According to r2SCAN meta-GGA, MnOF2 (space group P2_1/c, #14) has an energy above hull of 238 meV/atom, a cohesive energy of 4.12 eV/atom and a density of 3.55 g/cm³.

At the r2SCAN meta-GGA level, Bi2SF4 (space group P4_2/mnm, #136) shows an energy above hull of 52 meV/atom, a cohesive energy of 3.62 eV/atom, a density of 8.40 g/cm³ and a formation energy with spin-orbit coupling of -1.886 eV/atom.

According to r²SCAN+rVV10, Cs3Pb2I3Cl4 (space group Immm, #71) has an energy above hull of 67 meV/atom, a cohesive energy of 3.10 eV/atom, a density of 4.23 g/cm³ and a formation energy with spin-orbit coupling of -1.542 eV/atom.

At the r²SCAN+rVV10 level, Sr3Al2As4 (space group Pnnm, #58) shows an energy above hull of 23 meV/atom, a cohesive energy of 3.99 eV/atom and a density of 4.23 g/cm³. When Sr3Al2As4 (monoclinic, C2/c) is measured, the density is 4.259 g/cm³ (200 K, from X-ray cell).

According to r²SCAN+U, CaMnSiO4 (space group Pnma, #62) has an energy above hull of 0.0 meV/atom and a density of 3.47 g/cm³. When it is measured, the density is 3.41 g/cm³ (glaucochroite).

According to r2SCAN meta-GGA, Mn2Zr3S8 (space group C2/m, #12) has an energy above hull of 37 meV/atom, a cohesive energy of 5.18 eV/atom and a density of 3.76 g/cm³.

According to r²SCAN+U, Rb2Ce2Fe4O9 (space group Cmmm, #65) (remark: One structure of this formula that might lie lower, Rb2Ce2Fe4O9 (from the Materials Project, a second form in space group Cmmm, with 17 atoms in its primitive cell), went uncalculated, so the energy above the hull may be too low) has an energy above hull of 58 meV/atom.

According to r2SCAN meta-GGA, CdGa4As4S (space group R3m, #160) has an energy above hull of 7 meV/atom, a cohesive energy of 3.20 eV/atom and a density of 5.17 g/cm³.

At the r²SCAN+rVV10 level, Cs3La2CeS6 (space group C2/m, #12) shows an energy above hull of 2 meV/atom, a cohesive energy of 4.97 eV/atom and a density of 4.36 g/cm³.

At the r²SCAN+rVV10 level, silver(I) tellurite (Ag2TeO3) (space group C2/m, #12) shows an energy above hull of 99 meV/atom, a cohesive energy of 3.51 eV/atom, a density of 5.88 g/cm³ and a formation energy with spin-orbit coupling of -0.606 eV/atom.

According to r²SCAN+U, KNaMoF6 (space group P-31c, #163) has an energy above hull of 22 meV/atom and a density of 2.92 g/cm³.

At the r2SCAN meta-GGA level, Zn2ZrF8 (space group C2/m) shows an energy above hull of 71 meV/atom, a cohesive energy of 4.60 eV/atom and a density of 4.45 g/cm³.